DFT results

Q: What does rev-vdW-DF2 give for rhombohedral Bi2Te3 (space group R-3m) (no spin)?
A: The volume is 34.9 Å3/atom.
In experiments on Bi2Te3 (R-3m), the volume is 33.87 Å³/atom (diffraction).

Q: What does r2SCAN give for AgGaZr (space group P63/mmc)?
A: The volume is 18.3 Å3/atom.

Task: estimate the optB86b-vdW result for MgHf2Au3 (space group P4/mmm).
Answer: volume 18.5 Å3/atom

Task: estimate the r2SCAN result for Cs3RbAu2P2 (space group Pm) (-3% biaxial strain in the (001) plane).
Answer: volume 33.6 Å3/atom

Task: estimate the PET-MAD-S 1.6+D3(BJ) (machine-learned potential) result for LuInCl6 (space group C2/c).
Answer: volume 27.4 Å3/atom

Task: estimate the r²SCAN+rVV10 result for BeLa3Sb5 (space group P63/mcm) (no spin).
Answer: volume 27.3 Å3/atom

Q: What does r²SCAN+rVV10 give for C10H6N2S2 (space group C2/c)?
A: The volume is 10.8 Å3/atom.
When it is measured, the volume is 11.16 Å³/atom (150 K, diffraction).

Q: What does HSE06 give for calcium hafnate (space group R-3)?
A: The volume is 13.5 Å3/atom.

Q: What does MACE-MPA-0 (machine-learned potential) give for RhCo4 (space group I4/mmm)?
A: The volume is 11.7 Å3/atom.

Task: estimate the r²SCAN+rVV10 result for BiGaSe (space group Pnma).
Answer: volume 27.6 Å3/atom

Q: What does r²SCAN+rVV10 give for Cs3Rb2KI6 (space group C2/m)?
A: The volume is 51.4 Å3/atom.

Q: What does PET-OMat-S (machine-learned potential) give for titanium disulfide (space group I-42d)?
A: The volume is 27.5 Å3/atom.
In the lab, TiS2 (C2/m) shows a volume of 39.12 Å³/atom (diffraction).

Q: What does r2SCAN give for Sc4Ag3Zn2 (space group C2/m)?
A: The volume is 18.9 Å3/atom.

Task: estimate the r²SCAN+D4 result for 8H-ZnS (space group P63mc) (at 3 GPa).
Answer: volume 18.7 Å3/atom
In experiments on ZnS (8-layer polytype, P63mc) at ambient pressure, the volume is 19.71 Å³/atom (diffraction).

Q: What does rev-vdW-DF2 give for W2Al (space group I4/mmm)?
A: The volume is 15.7 Å3/atom.

Q: What does HSE06 give for Ba7SrPb6Ti2O24 (space group Cm)?
A: The volume is 14.8 Å3/atom.

Q: What does r2SCAN give for AmB2Pt6 (space group P6/mmm)?
A: The volume is 16.6 Å3/atom.

Task: estimate the r²SCAN+rVV10 result for BaBiPd (space group P-6m2).
Answer: volume 31.1 Å3/atom

Q: What does HSE06 give for Cd11Zn4AlPTe15 (space group Cm)?
A: The volume is 32.7 Å3/atom.

Q: What does r2SCAN give for CaCo2P2 (space group I4/mmm)?
A: The volume is 14.1 Å3/atom.

Q: What does r2SCAN give for MgSeO3 (space group Pnma)?
A: The volume is 11.4 Å3/atom.

Task: estimate the r2SCAN result for Au3BaSr (space group Cmcm).
Answer: volume 29.0 Å3/atom

Task: estimate the r²SCAN+rVV10 result for C9H14N4NiS4 (space group P-1).
Answer: volume 10.4 Å3/atom

Task: estimate the r2SCAN result for Cr2Ga3Zn9 (space group P-3m1).
Answer: volume 15.4 Å3/atom

Q: What does HSE06 give for Mg3STe2 (space group P-3m1) (-1% biaxial strain in the (10-10) plane)?
A: The volume is 22.8 Å3/atom.

Q: What does MEAM (force field) give for MnNi15 (space group Pm-3m)?
A: The volume is 11.0 Å3/atom.

Q: What does r²SCAN+U give for molybdenum dioxide (space group I4/m)?
A: The volume is 14.1 Å3/atom.
Experimentally, MoO2 (P21/c) has a volume of 10.96 Å³/atom (diffraction).

Q: What does r2SCAN give for Ca8Ir2Pd (space group Cm)?
A: The volume is 29.1 Å3/atom.

Q: What does r2SCAN give for BiCu3S4 (space group Pmn21)?
A: The volume is 20.1 Å3/atom.

Q: What does HSEsol give for defect chalcopyrite Al2CdTe4?
A: The volume is 31.8 Å3/atom.

Q: What does r2SCAN give for NiPd5Se (space group P4/mmm)?
A: The volume is 15.6 Å3/atom.

Task: estimate the r2SCAN result for Ga2Mg (space group Pbam).
Answer: volume 18.5 Å3/atom
Experimentally, Ga2Mg (P63/mmc) has a volume of 19.01 Å³/atom (diffraction).